[r2SCANh] delafossite CuAlO2 (space group R-3m, #166): clamped-ion dielectric permittivity ε(∞) = 4.83; vs experiment: electronic permittivity 3.6 (single crystal, along c, refractive index from interference fringes)
[r2SCAN and HSE06] K2Nd2IrO7 (space group R-3c): clamped-ion dielectric permittivity ε(∞) = 4.49, ε_ion = 10.3, optical refractive index = 2.12, double refraction = 0.143, sub-bandgap reflectance = 0.129, optical polarizability = 22.7 Å³ per formula unit
[HSE] BaCuSi2P3 (space group P2_1/m, #11): clamped-ion dielectric permittivity ε(∞) = 8.80, optical refractive index = 2.97, double refraction = 0.541, sub-bandgap reflectance = 0.246, optical polarizability = 26.4 Å³ per formula unit
[r²SCAN] Th(SeO3)2 (space group P21/c): clamped-ion dielectric permittivity ε(∞) = 3.61, ε_ion = 7.40, optical refractive index = 1.90, double refraction = 0.092, sub-bandgap reflectance = 0.096, optical polarizability = 15.6 Å³ per formula unit
[HSE] K2MnS2 (space group Ibam, #72): clamped-ion dielectric permittivity ε(∞) = 3.53, optical refractive index = 1.88, double refraction = 0.158, sub-bandgap reflectance = 0.093, optical polarizability = 14.3 Å³ per formula unit
[HSE] Ba4PtO6 (space group R-3c, #167): clamped-ion dielectric permittivity ε(∞) = 4.26, optical refractive index = 2.06, double refraction = 0.049, sub-bandgap reflectance = 0.121, optical polarizability = 23.9 Å³ per formula unit
[HSE] Sr2ZnIrO6 (space group I4/m, #87): clamped-ion dielectric permittivity ε(∞) = 5.58, optical refractive index = 2.36, double refraction = 0.017, sub-bandgap reflectance = 0.164, optical polarizability = 17.8 Å³ per formula unit
[r2SCAN and r2SCAN+rVV10] BaAgBiS3 (space group P2_1/m, #11): clamped-ion dielectric permittivity ε(∞) = 7.38, ε_ion = 31.0, optical refractive index = 2.72, double refraction = 0.393, sub-bandgap reflectance = 0.213, optical polarizability = 25.2 Å³ per formula unit
[r2SCAN+rVV10 shifted to the HSE06 gap] K4LaNp3S8 (space group R-3m): clamped-ion dielectric permittivity ε(∞) = 5.53
[PBE+D3] ordered scheelite-type Bi3FeMo2O12 (remark: D3 may have made this false): clamped-ion dielectric permittivity ε(∞) = 6.34
[r²SCAN] MgTiSiO5 (space group Cc, #9): clamped-ion dielectric permittivity ε(∞) = 3.90, ε_ion = 36.0, optical refractive index = 1.97, double refraction = 0.182, sub-bandgap reflectance = 0.107, optical polarizability = 10.4 Å³ per formula unit
[HSE] Sc3CrS6 (space group R-3, #148): clamped-ion dielectric permittivity ε(∞) = 7.31, optical refractive index = 2.70, double refraction = 0.014, sub-bandgap reflectance = 0.212, optical polarizability = 32.7 Å³ per formula unit